At the r2SCAN+U level, MnScO3 (manganese scandium oxide) (P6_3cm, No. 185) (at a temperature of 600 K) shows a lattice thermal conductivity of 4.6 W m⁻¹ K⁻¹, an isotopically pure lattice thermal conductivity of 4.6 W m⁻¹ K⁻¹, a lattice thermal conductivity at a crystallite size of 100 nm of 3.8 W m⁻¹ K⁻¹, a thermal diffusivity α (lattice only) of 1.3 mm²/s, a volumetric specific heat at constant volume of 3.48 MJ/(m³ K) and a heat-capacity-weighted anharmonic linewidth (% of frequency) of 4.4.
At the r2SCAN meta-GGA level, CuRhSnSe4 (Imma) (at 300 K) shows a lattice thermal conductivity of 4.8 W m⁻¹ K⁻¹, an isotopically pure lattice thermal conductivity of 4.8 W m⁻¹ K⁻¹, a lattice thermal conductivity at a crystallite size of 100 nm of 2.4 W m⁻¹ K⁻¹, a thermal diffusivity α (lattice only) of 2.6 mm²/s, a volumetric specific heat at constant volume of 1.81 MJ/(m³ K) and a heat-capacity-weighted anharmonic linewidth (% of frequency) of 2.1.
At the r2SCAN meta-GGA level, CuIn5S8 (copper indium sulfide) (F-43m, No. 216) (at a temperature of 600 K) shows a lattice thermal conductivity of 1.7 W m⁻¹ K⁻¹, an isotopically pure lattice thermal conductivity of 1.7 W m⁻¹ K⁻¹, a lattice thermal conductivity at a crystallite size of 100 nm of 1.2 W m⁻¹ K⁻¹, a thermal diffusivity α (lattice only) of 0.93 mm²/s, a volumetric specific heat at constant volume of 1.84 MJ/(m³ K) and a heat-capacity-weighted anharmonic linewidth (% of frequency) of 6.0.
At the r2SCAN+U level, Ba2Ni3F10 (barium nickel fluoride) (C2/m, No. 12) (at a temperature of 300 K) shows a lattice thermal conductivity of 1.5 W m⁻¹ K⁻¹, an isotopically pure lattice thermal conductivity of 1.5 W m⁻¹ K⁻¹, a lattice thermal conductivity at a crystallite size of 100 nm of 1.3 W m⁻¹ K⁻¹, a thermal diffusivity α (lattice only) of 0.55 mm²/s, a volumetric specific heat at constant volume of 2.71 MJ/(m³ K) and a heat-capacity-weighted anharmonic linewidth (% of frequency) of 4.4.
At the r2SCAN meta-GGA level, Cu2Ge3O8 (C2/m, No. 12) (at a temperature of 300 K) shows a lattice thermal conductivity of 11 W m⁻¹ K⁻¹, an isotopically pure lattice thermal conductivity of 11 W m⁻¹ K⁻¹, a lattice thermal conductivity at a crystallite size of 100 nm of 6.4 W m⁻¹ K⁻¹, a thermal diffusivity α (lattice only) of 3.7 mm²/s, a volumetric specific heat at constant volume of 2.92 MJ/(m³ K) and a heat-capacity-weighted anharmonic linewidth (% of frequency) of 1.8.
According to r2SCAN meta-GGA, MgCr2SnSe6 (magnesium chromium tin selenide) (R3, No. 146) (at a temperature of 600 K) has a κ_lat (a axis) of 2.1 W m⁻¹ K⁻¹, a κ_lat (b axis) of 2.1 W m⁻¹ K⁻¹ and a lattice thermal conductivity κl in the c direction of 2.5 W m⁻¹ K⁻¹.
According to r2SCAN+U, SrLaCrO4 (I4mm) (at 300 K) has a κ_lat (a axis) of 6.0 W m⁻¹ K⁻¹, a κ_lat (b axis) of 6.0 W m⁻¹ K⁻¹ and a lattice thermal conductivity κl in the c direction of 5.9 W m⁻¹ K⁻¹.
At the r2SCAN+U level, Sr2MnWO6 (strontium manganese tungsten oxide) (P2_1/c, No. 14) (at a temperature of 600 K) shows a lattice thermal conductivity of 1.7 W m⁻¹ K⁻¹, an isotopically pure lattice thermal conductivity of 1.7 W m⁻¹ K⁻¹, a lattice thermal conductivity at a crystallite size of 100 nm of 1.5 W m⁻¹ K⁻¹, a thermal diffusivity α (lattice only) of 0.58 mm²/s, a volumetric specific heat at constant volume of 3.00 MJ/(m³ K) and a heat-capacity-weighted anharmonic linewidth (% of frequency) of 7.6.
According to r2SCAN meta-GGA, YCu2O4 (C2/c) (at 300 K) has a lattice thermal conductivity of 18 W m⁻¹ K⁻¹, an isotopically pure lattice thermal conductivity of 19 W m⁻¹ K⁻¹, a lattice thermal conductivity at a crystallite size of 100 nm of 10 W m⁻¹ K⁻¹, a thermal diffusivity α (lattice only) of 6.2 mm²/s, a volumetric specific heat at constant volume of 2.96 MJ/(m³ K) and a heat-capacity-weighted anharmonic linewidth (% of frequency) of 0.92.
At the r2SCAN+U level, BaMoSbO6 (P312, No. 149) (at a temperature of 300 K) shows a κ_lat (a axis) of 4.0 W m⁻¹ K⁻¹, a κ_lat (b axis) of 4.0 W m⁻¹ K⁻¹ and a lattice thermal conductivity κl in the c direction of 2.0 W m⁻¹ K⁻¹.
At the r2SCAN+rVV10 level, BiIn2Se4 (bismuth indium selenide) (Imma, No. 74) (at a temperature of 300 K) (remark: metallic, and in good metals electrons carry most of the heat; the lattice part leaves out scattering by electrons, so may be too high) shows a κ_lat (a axis) of 0.75 W m⁻¹ K⁻¹, a κ_lat (b axis) of 0.79 W m⁻¹ K⁻¹ and a lattice thermal conductivity κl in the c direction of 0.69 W m⁻¹ K⁻¹.
According to r2SCAN meta-GGA, MgV4S8 (magnesium vanadium sulfide) (F-43m, No. 216) (at a temperature of 600 K) has a lattice thermal conductivity of 4.5 W m⁻¹ K⁻¹, an isotopically pure lattice thermal conductivity of 4.5 W m⁻¹ K⁻¹, a lattice thermal conductivity at a crystallite size of 100 nm of 2.9 W m⁻¹ K⁻¹, a thermal diffusivity α (lattice only) of 2.1 mm²/s, a volumetric specific heat at constant volume of 2.17 MJ/(m³ K) and a heat-capacity-weighted anharmonic linewidth (% of frequency) of 2.3.
According to r2SCAN+rVV10, BaGaAlS4 (P4/nbm) (at 600 K) has a κ_lat (a axis) of 1.4 W m⁻¹ K⁻¹, a κ_lat (b axis) of 1.4 W m⁻¹ K⁻¹ and a lattice thermal conductivity κl in the c direction of 4.0 W m⁻¹ K⁻¹.
At the r2SCAN+U level, MgNiO2 (magnesium nickel oxide) (I4_1/amd, No. 141) (at a temperature of 600 K) shows a κ_lat (a axis) of 16 W m⁻¹ K⁻¹, a κ_lat (b axis) of 16 W m⁻¹ K⁻¹ and a lattice thermal conductivity κl in the c direction of 16 W m⁻¹ K⁻¹.
Experimentally, In0.25Ga0.75N (alloy, P63mc) has a thermal conductivity of 2.8 W/(m K) (film, 608 nm, 295 K, time-domain thermoreflectance). At the r2SCAN meta-GGA level, InGa3N4 (Cm) (at 300 K) shows a lattice thermal conductivity of 79 W m⁻¹ K⁻¹, an isotopically pure lattice thermal conductivity of 86 W m⁻¹ K⁻¹, a lattice thermal conductivity at a crystallite size of 100 nm of 26 W m⁻¹ K⁻¹, a thermal diffusivity α (lattice only) of 33 mm²/s, a volumetric specific heat at constant volume of 2.43 MJ/(m³ K) and a heat-capacity-weighted anharmonic linewidth (% of frequency) of 0.28.
According to r2SCAN+U, K2NiF4-type SrLaCoO4 (I4mm, No. 107) (at a temperature of 600 K) has a lattice thermal conductivity of 3.7 W m⁻¹ K⁻¹, an isotopically pure lattice thermal conductivity of 3.7 W m⁻¹ K⁻¹, a lattice thermal conductivity at a crystallite size of 100 nm of 2.9 W m⁻¹ K⁻¹, a thermal diffusivity α (lattice only) of 1.2 mm²/s, a volumetric specific heat at constant volume of 3.08 MJ/(m³ K) and a heat-capacity-weighted anharmonic linewidth (% of frequency) of 5.2.
According to r2SCAN meta-GGA, LiBa2Fe2N3 (lithium barium iron nitride) (C2/c, No. 15) (at a temperature of 600 K) has a lattice thermal conductivity of 1.7 W m⁻¹ K⁻¹, an isotopically pure lattice thermal conductivity of 1.7 W m⁻¹ K⁻¹, a lattice thermal conductivity at a crystallite size of 100 nm of 1.5 W m⁻¹ K⁻¹, a thermal diffusivity α (lattice only) of 0.75 mm²/s, a volumetric specific heat at constant volume of 2.29 MJ/(m³ K) and a heat-capacity-weighted anharmonic linewidth (% of frequency) of 4.9.
According to r2SCAN meta-GGA, SrB4S7 (Pmn2_1, No. 31) (at a temperature of 300 K) has a κ_lat (a axis) of 3.0 W m⁻¹ K⁻¹, a κ_lat (b axis) of 4.9 W m⁻¹ K⁻¹ and a lattice thermal conductivity κl in the c direction of 5.5 W m⁻¹ K⁻¹.
At the r2SCAN+rVV10 level, SrIn2P2 (strontium indium phosphide) (P6_3/mmc, No. 194) (at a temperature of 300 K) shows a lattice thermal conductivity of 7.8 W m⁻¹ K⁻¹, an isotopically pure lattice thermal conductivity of 7.8 W m⁻¹ K⁻¹, a lattice thermal conductivity at a crystallite size of 100 nm of 4.2 W m⁻¹ K⁻¹, a thermal diffusivity α (lattice only) of 5.3 mm²/s, a volumetric specific heat at constant volume of 1.48 MJ/(m³ K) and a heat-capacity-weighted anharmonic linewidth (% of frequency) of 1.3.
According to r2SCAN meta-GGA, CaCu2O4 (Pmna) (at 600 K) has a lattice thermal conductivity of 4.4 W m⁻¹ K⁻¹, an isotopically pure lattice thermal conductivity of 4.4 W m⁻¹ K⁻¹, a lattice thermal conductivity at a crystallite size of 100 nm of 3.6 W m⁻¹ K⁻¹, a thermal diffusivity α (lattice only) of 1.4 mm²/s, a volumetric specific heat at constant volume of 3.14 MJ/(m³ K) and a heat-capacity-weighted anharmonic linewidth (% of frequency) of 3.1.
According to r2SCAN meta-GGA, TiS (P63/mmc) (at 600 K) (remark: metallic, and in good metals electrons carry most of the heat; by r2SCAN, their part is 14 W/(m K) at 300 K; the lattice part leaves out scattering by electrons, so may be too high) has a κ_lat (a axis) of 9.9 W m⁻¹ K⁻¹, a κ_lat (b axis) of 9.9 W m⁻¹ K⁻¹ and a lattice thermal conductivity κl in the c direction of 15 W m⁻¹ K⁻¹.
At the r2SCAN meta-GGA level, pyroxene-type BiGaO3 (at a temperature of 600 K) shows a κ_lat (a axis) of 2.3 W m⁻¹ K⁻¹, a κ_lat (b axis) of 1.7 W m⁻¹ K⁻¹ and a lattice thermal conductivity κl in the c direction of 1.2 W m⁻¹ K⁻¹.
Measurements on GdScO3 (Pnma) find a thermal conductivity of 3.5 W/(m K) (350 K, 3-omega). At the r2SCAN meta-GGA level, GdScO3 (gadolinium scandate) (R-3, No. 148) (at a temperature of 300 K) shows a lattice thermal conductivity of 6.8 W m⁻¹ K⁻¹, an isotopically pure lattice thermal conductivity of 6.9 W m⁻¹ K⁻¹, a lattice thermal conductivity at a crystallite size of 100 nm of 3.8 W m⁻¹ K⁻¹, a thermal diffusivity α (lattice only) of 2.7 mm²/s, a volumetric specific heat at constant volume of 2.50 MJ/(m³ K) and a heat-capacity-weighted anharmonic linewidth (% of frequency) of 2.0.
At the r2SCAN+U level, Mn3TeO6 (manganese orthotellurate) (R-3, No. 148) (at a temperature of 600 K) shows a κ_lat (a axis) of 2.1 W m⁻¹ K⁻¹, a κ_lat (b axis) of 2.1 W m⁻¹ K⁻¹ and a lattice thermal conductivity κl in the c direction of 2.0 W m⁻¹ K⁻¹.
According to r2SCAN+U, barbosalite (Fe3(PO4)2(OH)2) (at a temperature of 600 K) has a κ_lat (a axis) of 2.2 W m⁻¹ K⁻¹, a κ_lat (b axis) of 2.1 W m⁻¹ K⁻¹ and a lattice thermal conductivity κl in the c direction of 1.5 W m⁻¹ K⁻¹.
At the r2SCAN meta-GGA level, NaAlMo2O8 (C2/c) (at 300 K) shows a lattice thermal conductivity of 1.7 W m⁻¹ K⁻¹, an isotopically pure lattice thermal conductivity of 1.7 W m⁻¹ K⁻¹, a lattice thermal conductivity at a crystallite size of 100 nm of 1.6 W m⁻¹ K⁻¹, a thermal diffusivity α (lattice only) of 0.80 mm²/s, a volumetric specific heat at constant volume of 2.16 MJ/(m³ K) and a heat-capacity-weighted anharmonic linewidth (% of frequency) of 4.3.
According to r2SCAN meta-GGA, intermetallic Zr2Pt2GaBi (I-42d, No. 122) (at a temperature of 300 K) has a lattice thermal conductivity of 8.8 W m⁻¹ K⁻¹, an isotopically pure lattice thermal conductivity of 8.8 W m⁻¹ K⁻¹, a lattice thermal conductivity at a crystallite size of 100 nm of 4.4 W m⁻¹ K⁻¹, a thermal diffusivity α (lattice only) of 4.7 mm²/s, a volumetric specific heat at constant volume of 1.86 MJ/(m³ K) and a heat-capacity-weighted anharmonic linewidth (% of frequency) of 0.52.
At the r2SCAN meta-GGA level, MgGaRhO4 (magnesium gallium rhodium oxide) (P4_122, No. 91) (at a temperature of 300 K) shows a κ_lat (a axis) of 32 W m⁻¹ K⁻¹, a κ_lat (b axis) of 32 W m⁻¹ K⁻¹ and a lattice thermal conductivity κl in the c direction of 32 W m⁻¹ K⁻¹.
As measured, AgInSe2 (I-42d) has a thermal conductivity of 3 W/(m K) (298 K) and a thermal conductivity of 3 W/(m K) (chalcopyrite, 300 K). At the r2SCAN+rVV10 level, chalcopyrite silver indium selenide (at a temperature of 300 K) shows a κ_lat (a axis) of 0.54 W m⁻¹ K⁻¹, a κ_lat (b axis) of 0.54 W m⁻¹ K⁻¹ and a lattice thermal conductivity κl in the c direction of 0.52 W m⁻¹ K⁻¹.
At the r2SCAN meta-GGA level, Rb2Zr(IO3)6 (R-3) (at 600 K) shows a κ_lat (a axis) of 0.85 W m⁻¹ K⁻¹, a κ_lat (b axis) of 0.85 W m⁻¹ K⁻¹ and a lattice thermal conductivity κl in the c direction of 0.81 W m⁻¹ K⁻¹.
According to r2SCAN meta-GGA, BaMg2Si2O7 (C2/c) (at 300 K) has a lattice thermal conductivity of 1.7 W m⁻¹ K⁻¹, an isotopically pure lattice thermal conductivity of 1.7 W m⁻¹ K⁻¹, a lattice thermal conductivity at a crystallite size of 100 nm of 1.5 W m⁻¹ K⁻¹, a thermal diffusivity α (lattice only) of 0.81 mm²/s and a volumetric specific heat at constant volume of 2.15 MJ/(m³ K).
According to r2SCAN+U, Cu2InCrO4 (copper indium chromium oxide) (P-3m1, No. 164) (at a temperature of 600 K) has a κ_lat (a axis) of 12 W m⁻¹ K⁻¹, a κ_lat (b axis) of 12 W m⁻¹ K⁻¹ and a lattice thermal conductivity κl in the c direction of 16 W m⁻¹ K⁻¹.